Calculated properties

Within r²SCAN, tetragonal EuAgSeF in P4/nmm, No. 129 is found to have a colour CIELAB (L*) of 52, a colour CIELAB (a*) of -4, a colour CIELAB (b*) of -3 and a colour CIELAB (C*) of 5.
Within BEEF-vdW, cubic NpCo2 in Fd-3m, No. 227 is found to have a density of states within about 0.4 eV of the Fermi level of 2.361 states/eV per atom and a largest spin moment on one atom of 0.002 μB. When NpCo2 (Fd-3m) is measured, the ordered moment is 0.5 μB (powder, for Np, 5 K, polarized neutron diffraction at 60 kOe).
The (3 1 0) surface plane of tetragonal ScTa4C4 in I4/m, No. 87 (Ta termination above ScTa2C4) was studied in r²SCAN, where its tensile surface stress averaged over directions equals 3.9 N/m.
Hf3TaB4 in Pm was studied in r²SCAN, where its states at Fermi level with spin-orbit coupling equals 0.35 per eV per atom and its cohesive energy with spin-orbit coupling equals 7.11 eV/atom.